{"formula": "CeMn2SnO6", "sg": "#146", "xc": "HSE06", "calculated least direct gap [eV]": 2.48, "calculated band gap with spin-orbit coupling [eV]": 2.38}
{"formula": "ThZnAsN", "sg": "R-3m", "xc": "HSE06", "calculated least direct gap [eV]": 1.46, "calculated band gap with spin-orbit coupling [eV]": 1.23, "calculated least direct gap with spin-orbit coupling [eV]": 1.36}
{"formula": "MgZr(BO3)2", "sg": "#148", "xc": "HSE06", "calculated least direct gap [eV]": 6.16}
{"formula": "C16H20Cu2MgN2O22", "sg": "#2", "xc": "HSE06", "calculated least direct gap [eV]": 3.62}
{"formula": "tetragonal TlSe", "sg": "I4/mcm", "case": "on the r2SCAN+rVV10 structure", "xc": "evGW0", "calculated least direct gap [eV]": 1.40, "experiment": "smallest direct gap = 0.99 eV (in the basal plane, polarised optical measurement)"}
{"formula": "Ba2Fe3O7", "sg": "#160", "xc": "HSE06", "calculated least direct gap [eV]": 4.21, "density [g/cm³]": 4.08, "energy above competing phases [meV/atom]": 12}
{"formula": "Cr(IO3)(SeO3)", "sg": "#143", "xc": "r2SCAN+U", "calculated least direct gap [eV]": 2.32, "calculated band gap with spin-orbit coupling [eV]": 2.18}
{"formula": "SnV3O8", "sg": "#8", "xc": "HSE06", "calculated least direct gap [eV]": 1.34, "calculated band gap with spin-orbit coupling [eV]": 1.33}
{"formula": "InSiS3", "sg": "R-3", "xc": "HSE06", "calculated least direct gap [eV]": 2.87}
{"formula": "MgGa2SnN4", "sg": "#82", "xc": "HSE06", "calculated least direct gap [eV]": 2.39, "calculated band gap with spin-orbit coupling [eV]": 2.38}
{"formula": "AlCl3", "sg": "#12", "xc": "vdW-DF-cx", "calculated least direct gap [eV]": 5.28}
{"formula": "Pb3Bi2S6", "sg": "C2/m", "xc": "HSE06", "calculated least direct gap [eV]": 1.01, "calculated band gap with spin-orbit coupling [eV]": 0.47, "calculated least direct gap with spin-orbit coupling [eV]": 0.47}